DFT results

| Formula | Symmetry | Case | Functional | Remark | Result | measured |
|---|---|---|---|---|---|---|
| Pb3MnBr6Cl2 | C2/m, monoclinic | - | r2SCAN+U+rVV10 | - | formation enthalpy -1.13 eV per atom | - |
| RbCd7Tl3In3Sb13 | R3m, rhombohedral | - | r2SCAN+rVV10 | - | ρ_calc 6.41 g/cc; ΔE vs. competing phases 36 meV/atom; E_coh 2.40 eV per atom | - |
| Ti4Zn2In5 | P2/m, monoclinic | - | r2SCAN | - | color coordinate L* 75; CIELAB red-green coordinate a* 1; color parameter b* 5; C* 5 | - |
| AgSbOS | P21, monoclinic | - | r2SCAN shifted to the HSE06 gap | - | calculated absorption edge offset above Eg 0.62 eV; photon energy at which the direct absorption coefficient reaches 10 μm⁻¹ 3.20 eV; direct absorption coefficient at 589 nm 2.8 per μm; photovoltaic efficiency limit of a 0.5 μm film from direct optical transitions 13.2 % | - |
| Mn2Fe4GeSi | R-3m, rhombohedral | (11-20)-oriented surface | r2SCAN | - | vacuum work function 4.45 eV | - |
| gamma-lanthanum metaborate | - | - | DD-r2SCANH with spin-orbit coupling | - | DD-r2SCANH minimum direct gap minus fundamental gap 0.00 eV | - |
| YAgO2 | P63/mmc, hexagonal | - | HSE06 | - | calculated minimum direct band gap 4.35 eV; calculated SOC-corrected band gap 3.82 eV | - |
| MgNi3Sn2 | P6/mmm, hexagonal | - | r2SCAN | - | partial DOS of Ni 3d states at EF per eV and Ni atom 0.80; partial DOS of Sn 5s states at EF per eV and Sn atom 0.058; partial DOS of Sn 5p states at EF per eV and Sn atom 0.37 | - |
| yttrium pentaphosphide (YP5) | P21/m, monoclinic | - | r2SCAN + spin-orbit coupling | The undoped crystal's own electrons and holes change the coefficient by 10 μV/K or more up to 10¹⁹ per cm³ at 600 K and up to 10²⁰ at 900 K, and the second set's often at heavier doping and lower temperature too. Those values, of which some even have their sign reversed, hang on the gap, and on giving electrons and holes the same relaxation time. r2SCAN usually makes a gap too narrow. HSE06 gives these bands a gap of 0.70 eV | S (undoped, τ ∝ 1/DOS, 600 K) -229 uV/K; S (undoped, τ ∝ 1/DOS, 900 K) -209 uV/K | - |
| Rh2Zn5Ga | Pbam, orthorhombic | - | r2SCAN | - | atomic volume 13.6 Å^3/atom | - |
| Cd5Hg2STe6 | Cm, monoclinic | ε_biax = -2.4% in the (001) plane | HSE06 | - | calculated energy band gap 0.96 eV | - |
| silicon triboride (SiB3) | Imma, orthorhombic | - | r2SCAN | - | rms deviation of boron atoms from their equilibrium positions along one axis at 0 K 5.1 pm; rms deviation of boron atoms from their equilibrium positions along one axis at room temperature 6.1 pm; rms deviation of silicon atoms from their equilibrium positions along one axis at 0 K 4.6 pm; rms deviation of silicon atoms from their equilibrium positions along one axis at room temperature 6.4 pm | - |
| orthorhombic Cu3Sn(021) grown on cubic SrSe(100) | - | - | r2SCAN+rVV10 | - | minimum interfacial distance 2.54 Å; interfacial dipole energy 1.48 eV | - |
| Ga(NO2)(NO3)4 | C2, monoclinic | - | a fit to the RPA's screening (on r2SCAN's bands) | - | inverse range of the dielectric screening 1.40 Å⁻¹ | - |
| Li2Pb3HfS6 | C2/m, monoclinic | - | r2SCAN | - | hole effective mass at 2° from [101] 0.22 m_e; hole effective mass at 3° from [10−1] 0.40 m_e; mh* along b 0.42 m_e | - |
| Hf4ZnC2Bi | P-6m2, hexagonal | - | r2SCAN | - | free-carrier plasma frequency 4.29 eV; vF,rms 5.15 ×10⁵ m/s; ρλ 15.8 ×10⁻¹⁶ Ω m²; min. plasma freq. 2.13 eV; maximum plasma frequency 5.04 eV; ρλ along the most favorable axis 12.1 ×10⁻¹⁶ Ω m² | - |
| Nb4Mo3Mn | P4/mmm | - | r2SCAN | - | fractional change in magnetic moment per fractional change in volume 3.15; bulk modulus −V(∂P/∂V) 185 GPa | - |
| MnNpI6 | P-31m, trigonal | - | r2SCAN+U+rVV10 | - | manganese 3d occupation number per atom 5.3; normalized first moment of the occupied Mn 3d projected density of states about the VBM -3.90 eV; neptunium 6d occupation number per atom 2.4; neptunium 5f occupation number per atom 4.0; normalized first moment of the occupied Np 5f projected density of states about the VBM -0.92 eV; iodine 5p occupation number per atom 5.2 | - |
| CsCl-type barium telluride | - | (100)-oriented surface, outermost layer half a layer of Te, subsurface Ba | r2SCAN+rVV10 | - | azimuthally averaged tensile surface stress -0.4 N/m | - |
| AgIn5Te8 | F-43m | - | r2SCAN+rVV10 | - | formation enthalpy -0.34 eV per atom | AgIn5Te8 (P-42m): formation enthalpy -507 kJ/mol (at 298 K, by electromotive force measurements) |
| Mn3Fe4 | I4/mmm, tetragonal | - | PBEsol | - | total magnetic moment per atom 1.58 Bohr magnetons per atom | - |
| Sc6As2Te3S | C2/m, monoclinic | - | r2SCAN | - | Fermi-level DOS including spin-orbit effects 0.44 per eV per atom | - |
| Na3Ni2FeO6 | C2/m, monoclinic | - | r2SCAN+U | - | formation enthalpy -1.50 eV per atom | - |
| BaMnCm2S5 | I4/mcm, tetragonal | - | r2SCAN shifted to the HSE06 gap | - | calculated absorption edge offset above Eg 0.13 eV; photon energy at which the direct absorption coefficient reaches 10 μm⁻¹ 2.91 eV; direct absorption coefficient at 589 nm 0.00 per μm; photovoltaic efficiency limit of a 0.5 μm film from direct optical transitions 13.5 % | - |